{"formula": "monoclinic Ca2ScUO6", "sg": "P21/c, No. 14", "xc": "HSE06", "calculated least direct gap [eV]": 3.89}
{"formula": "MgZn3O4", "sg": "Cm", "observed": "Mg0.25Zn0.75O (alloy, wurtzite, P63mc): band gap = 3.8 eV (film, 300 K, optical absorption)", "xc": "B3LYP", "calculated least direct gap [eV]": 3.35, "density [g/cm³]": 4.85, "energy above competing phases [meV/atom]": 4}
{"formula": "monoclinic Na3ReCl7", "sg": "Cm, No. 8", "xc": "HSE06", "calculated least direct gap [eV]": 3.21}
{"formula": "monoclinic LaGaSe2", "sg": "P21/m, No. 11", "xc": "HSE06", "calculated least direct gap [eV]": 1.28, "calculated band gap with spin-orbit coupling [eV]": 0.42}
{"formula": "orthorhombic Ba2CoO3", "sg": "Immm, No. 71", "xc": "HSE06", "calculated least direct gap [eV]": 2.53}
{"formula": "monoclinic Cs2Tl3Br5", "sg": "C2/m, No. 12", "xc": "HSE06", "calculated least direct gap [eV]": 3.58, "calculated band gap with spin-orbit coupling [eV]": 3.35, "calculated least direct gap with spin-orbit coupling [eV]": 3.41}
{"formula": "orthorhombic Li2TaNbO4", "sg": "Pmma, No. 51", "xc": "HSE06", "calculated least direct gap [eV]": 2.51}
{"formula": "(C6H4O2)(C6I2F4)", "sg": "P-1", "xc": "HSE06", "calculated least direct gap [eV]": 2.08, "calculated band gap with spin-orbit coupling [eV]": 1.87, "calculated least direct gap with spin-orbit coupling [eV]": 2.01}
{"formula": "triclinic RuAs4", "sg": "P-1, No. 2", "xc": "HSE06", "calculated least direct gap [eV]": 1.43, "calculated band gap with spin-orbit coupling [eV]": 1.17}
{"formula": "monoclinic Ba2BiV3O11", "sg": "P21/c, No. 14", "xc": "HSE06", "calculated least direct gap [eV]": 4.53, "calculated band gap with spin-orbit coupling [eV]": 4.30, "calculated least direct gap with spin-orbit coupling [eV]": 4.32}
{"formula": "triclinic CsPBr3", "sg": "P-1, No. 2", "xc": "r²SCAN+rVV10", "calculated least direct gap [eV]": 1.91}
{"formula": "monoclinic BeInF5", "sg": "C2/c, No. 15", "xc": "HSE06", "calculated least direct gap [eV]": 7.59, "calculated band gap with spin-orbit coupling [eV]": 7.59}
{"formula": "monoclinic SrCaGaGeN", "sg": "P21/m, No. 11", "xc": "GW (G0W0 from HSE06)", "calculated least direct gap [eV]": 1.64, "quasiparticle weight at valence top": 0.77, "quasiparticle weight at conduction bottom": 0.78, "calculated band gap with spin-orbit coupling [eV]": 0.82, "calculated least direct gap with spin-orbit coupling [eV]": 1.64}
{"formula": "tetragonal Sr2SnO4", "sg": "P42/ncm, No. 138", "observed": "Sr2SnO4 (Cmce): optical gap = 4.6 eV (roughly, at an unstated temperature, by optical absorption)", "xc": "HSE06", "calculated least direct gap [eV]": 4.56, "calculated band gap with spin-orbit coupling [eV]": 4.57}
{"formula": "orthorhombic Mg3WN4", "sg": "Pmn21, No. 31", "xc": "HSE06", "calculated least direct gap [eV]": 4.98, "calculated band gap with spin-orbit coupling [eV]": 4.81, "calculated least direct gap with spin-orbit coupling [eV]": 4.91}
{"formula": "rhombohedral BiCr3(BO3)4", "sg": "R32, No. 155", "xc": "HSE06", "calculated least direct gap [eV]": 4.48, "calculated band gap with spin-orbit coupling [eV]": 3.95}
{"formula": "tetragonal NaSr2CuTi2Ta2O12", "sg": "P42/n, No. 86", "xc": "HSE06", "calculated least direct gap [eV]": 1.23, "calculated band gap with spin-orbit coupling [eV]": 1.20}
{"formula": "monoclinic Cs3PmDy2Te6", "sg": "C2/m, No. 12", "xc": "HSE06", "remark": "4f levels left out", "calculated least direct gap [eV]": 2.49, "calculated band gap with spin-orbit coupling [eV]": 1.58, "calculated least direct gap with spin-orbit coupling [eV]": 2.36}
{"formula": "K2PdSe10", "sg": "Pbam", "xc": "HSEsol", "calculated least direct gap [eV]": 1.63}
{"formula": "hexagonal Nd3NiGaSe7", "sg": "P63, No. 173", "xc": "HSE06", "remark": "4f levels left out", "calculated least direct gap [eV]": 2.37}
{"formula": "monoclinic C9H5N3", "sg": "P21/c, No. 14", "xc": "HSE06", "calculated least direct gap [eV]": 3.14, "calculated band gap with spin-orbit coupling [eV]": 3.13}
{"formula": "orthorhombic Sr3As4", "sg": "Fdd2, No. 43", "xc": "HSE06", "calculated least direct gap [eV]": 1.42, "calculated band gap with spin-orbit coupling [eV]": 1.15}
{"formula": "orthorhombic La3AlO6", "sg": "Cmc21, No. 36", "xc": "HSE06", "calculated least direct gap [eV]": 5.89, "calculated band gap with spin-orbit coupling [eV]": 5.84, "density [g/cm³]": 5.79, "energy above competing phases [meV/atom]": 20}
{"formula": "triclinic K4ZnSeS2", "sg": "P-1, No. 2", "xc": "HSE06", "calculated least direct gap [eV]": 3.02, "density [g/cm³]": 2.59, "energy above competing phases [meV/atom]": 54}